| Formula | Space group | expt. | Functional | V(300 K) from r2SCAN with phonon contributions [Å3/atom] |
|---|---|---|---|---|
| rhombohedral lanthanum oxide fluoride | - | volume = 15.96 Å³/atom (diffraction) | r²SCAN, at 300 K with vibrations | 16.16 |
| rhombohedral Bi$_{2}$Sb$_{2}$Te$_{3}$ | R$\bar{3}$m, rhombohedral | - | r²SCAN+rVV10, at 300 K with vibrations | 33.86 |
| ZnB2O4 | I-4 | - | r²SCAN, at 300 K with vibrations | 8.39 |
| monoclinic Al$_{2}$La$_{2}$Si$_{3}$ | C2/m, monoclinic | - | r²SCAN, at 300 K with vibrations | 23.45 |
| tetragonal In$_{3}$Tm$_{2}$ | P4/m, tetragonal | - | r²SCAN, at 300 K with vibrations | 25.31 |
| cubic yttrium dodecaboride | Fm$\bar{3}$m, cubic | volume = 8.11 Å³/atom (diffraction) | r²SCAN, at 300 K with vibrations | 8.19 |
| orthorhombic GaY$_{3}$O$_{6}$ | Cmc2$_{1}$, orthorhombic | - | r²SCAN, at 300 K with vibrations | 13.41 |